Calculated properties

- TiNb2Mo in F-43m: r2SCAN meta-GGA theoretical density 8.09 g/cm3, energy relative to competing phases 76 meV atom⁻¹, cohesive energy 5.79 eV per atom, electronic density of states at the Fermi level N(EF) 1.44 per eV per atom
- monoclinic Al2Se3 in Cc: r2SCAN meta-GGA effective mass of electrons 0.26 m₀
- As2STe2 in R3m: revPBE+D3(BJ) lowest ω_opt(Γ) (< 0 if imaginary) 16.21 1/cm
- monoclinic Na3MoRh2As3 in P2_1/m, pH: 7: a Pourbaix diagram (r2SCAN, with tabulated energies of ions and oxides) aqueous decomposition free energy ΔG_pbx at 1.23 V and pH 7 3.79 eV per atom, fraction of non-O, non-H atoms dissolved or released as gas at pH 7 and 1.23 V 78 %, Pilling–Bedworth ratio for the O-containing solids formed at pH 7 and 1.23 V 0.4
- trigonal K2Lu3Zn5Ge5 in P3m1: r2SCAN meta-GGA signed spin polarisation of the current (majority +, minority −) 0.0 %, minimum plasma energy ħω_p over all directions 0.42 eV, maximum directional plasma frequency ωp,max 3.35 eV, ρλ figure of merit 35.3 10⁻¹⁶ Ω m², resistivity–mean free path product along the most favorable axis 24.2 10⁻¹⁶ Ω m², resistivity–mean free path product along the least favorable axis 460.1 10⁻¹⁶ Ω m²
- trigonal Li2UF6 in P321: PET-OMat, quasi-harmonic to first order (on a structure that the potential relaxed and DFT didn't) mean linear thermal expansivity at 300 K calculated with a machine-learned force field (MLFF) 35.7 ×10⁻⁶ K⁻¹, a-axis CTE at 300 K (MLIP) 48.6 ×10⁻⁶ K⁻¹, MLIP-predicted axial thermal expansion coefficient αb at 300 K 48.6 ×10⁻⁶ K⁻¹, MLIP-predicted c-axis CTE at 300 K 9.8 ×10⁻⁶ K⁻¹
- tetragonal Cs4Tl3Fe2F11 in I4/mmm: r2SCAN+U theoretical density 5.91 g/cm3, energy relative to competing phases 51 meV atom⁻¹
- K2AgP in Cmcm: r2SCAN meta-GGA electronic dielectric constant 5.96